Task: estimate the DFT-PBEsol result for MoVC2 [P-3m1].
Answer: intrinsic resistivity at 300 K 34.1 uOhm cm

Task: estimate the DFT-r2SCAN result for TaNb [Pm-3m].
Answer: bulk modulus 189 GPa

Q: What does DFT-r2SCAN give for PaBO4 [I41/amd]?
A: The formation energy is -3.29 eV per atom.

Q: What does DFT-r2SCAN give for CuZnP2O7 [C2]?
A: The magnetic moment is 0.00 μB/atom.

Q: What does DFT-PBEsol give for rhombohedral NaN3 (at 1.5 GPa)?
A: The min. optical phonon freq. at Γ (imag. as negative) is 133.8 cm⁻¹.

Q: What does DFT-HSE06 give for RaOs2O6 [Fd-3m]?
A: The magnetic moment is 0.00 μB/atom.

Q: What does DFT-PBEsol give for hcp Rb [P63/mmc]?
A: The volume per atom is 86.7 Å³ per atom.
Experiment gives Rb (Im-3m) a volume of 88.56 Å³/atom (90 K, diffraction).

Q: What does r²SCAN+U+rVV10 give for Ruddlesden–Popper Sr3V2O7?
A: The formation energy is -3.00 eV per atom.

Task: estimate the DFT-r2SCAN result for CaAuIn [Pnma].
Answer: calculated density 8.15 g cm⁻³, energy relative to competing phases -44 meV/atom, atomization energy per atom 3.40 eV per atom and electronic density of states at the Fermi level N(EF) 0.38 per eV per atom

Task: estimate the DFT-HSE06 result for Na3NO4 [Pmn21].
Answer: calculated band gap 5.34 eV

Task: estimate the DFT-r2SCAN result for BiCd2O2(PO4) [P212121].
Answer: formation energy -1.80 eV per atom

Q: What does DFT-PBEsol give for K2HBr [P4/mmm]?
A: The bulk modulus is 15 GPa.

Task: estimate the DFT-PBEsol result for fluorite-type BaCl2.
Answer: hole eff. mass (directional harmonic avg.) 1.118 mₑ

Q: What does DFT-PBE give for Sc4Pd3Sb4 [P-43m]?
A: The calculated density is 6.58 g cm⁻³, the energy relative to competing phases is 45 meV/atom, the atomization energy per atom is 4.46 eV per atom and the electronic density of states at the Fermi level N(EF) is 0.13 per eV per atom.

Task: estimate the DFT-r2SCAN result for Na3Ca3GaP4 [P63mc].
Answer: magnetic moment 0.00 μB/atom

Q: What does r²SCAN+D3 give for C2H4O2Se [P21]?
A: The volume per atom is 12.3 Å³ per atom.

Q: What does DFT-r2SCAN give for a (01-18)-oriented surface of Ta2GaC [R3m]?
A: The surface energy σ is 2.45 J m⁻².

Q: What does PBE+D3(BJ) give for brucite MgH2O2 (+1% uniaxial strain along [11-20], other dimensions held)?
A: The mean nearest-neighbour (NN) spacing is 1.192 Å.

Task: estimate the DFT-r2SCAN result for Rh2CuZn4Sn [R3m].
Answer: calculated density 9.47 g cm⁻³, atomization energy per atom 3.25 eV per atom and electronic density of states at the Fermi level N(EF) 0.26 per eV per atom

Q: What does DFT-r2SCAN give for NaPdPS4 [I4/mcm]?
A: The calculated density is 2.87 g cm⁻³, the energy relative to competing phases is -21 meV/atom and the atomization energy per atom is 3.59 eV per atom.

Task: estimate the DFT-r2SCAN result for G-phase Zr6Co7Al16.
Answer: calculated density 5.34 g cm⁻³, energy relative to competing phases 3 meV/atom, atomization energy per atom 4.87 eV per atom and electronic density of states at the Fermi level N(EF) 0.46 per eV per atom

Q: What does MACE-MPA-0 (machine-learned potential) give for H-phase Ti2AlN?
A: The volume per atom is 13.2 Å³ per atom.

Q: What does DFT-HSE06 give for LaBiO2Te [Cmcm]?
A: The calculated band gap is 1.64 eV.

Task: estimate the r²SCAN+D4 result for LiCuGe3Te4 [R3m].
Answer: calculated density 5.88 g cm⁻³ and energy relative to competing phases 91 meV/atom